First-principles data

- Ti2ZrSb (space group Cmcm): DFT (PBEsol) bulk elastic modulus 123 GPa
- Ni2B (space group I4/mcm): r2SCAN meta-GGA bulk elastic modulus 277 GPa; vs observed: bulk modulus 236.8 GPa (powder, high-pressure X-ray diffraction)
- CoFe2 (space group I4/mmm): r2SCAN meta-GGA bulk elastic modulus 196 GPa
- SnFeZnLaO6 (space group Pc): r2SCAN+U bulk elastic modulus 146 GPa
- V2Nb5 (space group I4/mmm): r2SCAN meta-GGA bulk elastic modulus 146 GPa
- Heusler SnAg2Li: r2SCAN meta-GGA bulk elastic modulus 69 GPa
- InCuBe2Te4 (space group I-42m): HSE06 hybrid DFT bulk elastic modulus 55 GPa
- AuCuBaF6 (space group C2): DFT (PBEsol) bulk elastic modulus 42 GPa